Computed values

GW (G₀W₀@r2SCAN) predicts that CrTaO$_{4}$ (chromium(III) tantalate) (space group I4$_{1}$md) has a calculated band gap of 3.42 eV. Measurements on CrTaO4 (alloy, P42/mnm) find a band gap of 2.82 eV (UV-vis diffuse reflectance).

HSE06 predicts that MgSb4Te7 (space group P-3m1) has a calculated band gap of 0.57 eV.

r2SCAN gives zinc-blende beryllium telluride a calculated band gap of 2.37 eV. When it is measured, the band gap is 2.8 eV (zinc blende, 300 K, indirect, optical reflection).

PBEsol predicts that Bi$_{2}$GeS (space group I-42d) (on the lattice of Tl2GeS) has a calculated band gap of 0.00 eV.

r2SCAN gives Nb$_{11}$Os (space group Immm) (at 12 GPa) a calculated band gap of 0.00 eV.

r2SCAN+U predicts that Li$_{4}$MnTaO$_{6}$ (space group C2) has a calculated band gap of 1.21 eV.

rev-vdW-DF2 gives IrSF (space group P3m1) a calculated band gap of 1.12 eV.

HSE06 predicts that NdMoBO$_{6}$ (space group P2$_{1}$/c) (remark: 4f levels left out) has a calculated band gap of 5.04 eV.

PBEsol+DMFT predicts that TiRe$_{2}$S$_{4}$Se$_{2}$ (space group P3m1) (at 1 GPa) has a calculated band gap of 0.00 eV.

HSE06 gives NASICON-type NaHf$_{2}$(AsO$_{4}$)$_{3}$ a calculated band gap of 6.20 eV.

LDA (VWN) predicts that SnSSe (space group P2$_{1}$/m) has a calculated band gap of 0.61 eV. Measurements on SnSSe (alloy, P-3m1) find a band gap of 1.59 eV (nanostructure, diffuse reflectance).

HSE06 predicts that K8I3Br4Cl (space group R-3m) has a calculated band gap of 5.08 eV.

HSE06 gives AlSnBrCl$_{4}$ (space group C2/m) a calculated band gap of 4.23 eV.

HSE06 gives MgZn2SeO6 (space group C2/c) a calculated band gap of 3.50 eV.

HSE06 gives RbLiSeF$_{6}$ (space group P312) a calculated band gap of 5.66 eV.

r2SCANh gives NbI5 (space group P-1) a calculated band gap of 1.55 eV. Experiment gives NbI5 (phase not stated) a band gap of 1.0 eV.

HSE06 gives BaCaF$_{4}$ (space group P4/mmm) a calculated band gap of 8.20 eV.

HSE06 gives Ca$_{4}$Mg$_{2}$SbAsBi$_{2}$ (space group Cm) a calculated band gap of 0.95 eV.

HSE06 predicts that Tl6TeO6 (space group R-3) has a calculated band gap of 2.53 eV.

r2SCAN predicts that zinc-blende magnesium selenide (+2.25% biaxial strain in the (111) plane, other dimensions held) has a calculated band gap of 3.04 eV. Experiment gives unstrained MgSe (zinc blende, F-43m) a band gap of 4.05 eV (300 K).

HSE06 gives UTl2LiS4 (space group No. 10) a calculated band gap of 1.65 eV.

HSE06 gives the (100) surface of TlAsSe3 (space group P21) (19.1 Å film) a calculated band gap of 1.42 eV.

GW (G₀W₀@r2SCAN) gives Ga3Al2BP6 (space group P3m1) a calculated band gap of 1.62 eV.

WC gives Rb$_{2}$CdPb (space group Cmcm) a calculated band gap of 0.00 eV.

GW (G₀W₀@r2SCAN) predicts that monoclinic AgCNS has a calculated band gap of 3.82 eV. Experiment gives AgCNS (C2/c) a band gap of 3.4 eV (powder, nanostructure, diffuse reflectance).

HSE06 predicts that RbTl$_{2}$TiCl$_{6}$ (space group P-1) has a calculated band gap of 2.57 eV.

HISS predicts that ZnMg$_{3}$SeTe$_{2}$S (space group Pm) has a calculated band gap of 2.80 eV.

r2SCAN+U predicts that Mn11Ta4O21 (space group P-3c1) has a calculated band gap of 2.84 eV.

HSE06 gives Ba3N2 (space group C2/m) a calculated band gap of 0.00 eV.

r2SCAN predicts that U$_{2}$Ti (space group P6/mmm) has a calculated band gap of 0.00 eV.

PBEsol gives BaMgZnGa$_{2}$ (space group I-4m2) (-1% uniaxial strain along [110]) a calculated band gap of 0.00 eV.

B3LYP gives KTaO3 (space group Pm-3m) a calculated band gap of 3.87 eV. Experiment gives it a band gap of 3.5 eV (perovskite, approximate).